Computed values

[r²SCAN+U+rVV10] Br3InV in Pnma, No. 62: E_hull = 8 meV atom⁻¹, volumetric mass density = 4.89 g cm⁻³
[DFT-r2SCAN] SbSc6Se5 in C2/m, No. 12: formation energy from the elements = -1.68 eV atom⁻¹
[PBEsol+D3(BJ)] α-B2O3 in P3121, started as P31: average volume per atom = 8.5 Å³ per atom; vs measured: volume = 9.05 Å³/atom (diffraction)
[DFT (LDA)] As4GaIn4Sb in Cm, No. 8, (0 1 0) surface plane, 4.3-Å-thick slab (remark: doubtful: it includes the strain energy of another functional's geometry): surface energy γ = 0.54 J m-2
[DFT-r2SCAN] KPO2F2 in Pnma: average volume per atom = 15.4 Å³ per atom; vs measured: volume = 15.87 Å³/atom (diffraction)
[SOGGA] Ag3Ca4CuF4Te4 in I-42m, No. 121 (remark: doubtful: it includes the strain energy of another functional's geometry): mixing energy relative to CaCuTeF and CaAgTeF in the P4/nmm structure = 10.22 meV atom⁻¹
[r²SCAN+rVV10 with HSE06 band edges] orthorhombic molybdenum trioxide, C(O), 4c site at fractional coordinates (0.09, 0.25, 0.52), chemical potentials from the compound's predicted decomposition products: E_f(q = +1, EF = E_VBM) = 3.99 eV, E_f(q = -2, EF = E_VBM) = 13.95 eV
[DFT-r2SCAN] Ce4O10Pa in I4/mmm, No. 139: optical absorption per unit volume of a small spherical particle in water between 400 and 700 nm = 1.8 μm²/μm³, optical absorption per unit volume of a small spherical particle in water between 700 and 1350 nm = 0.46 μm²/μm³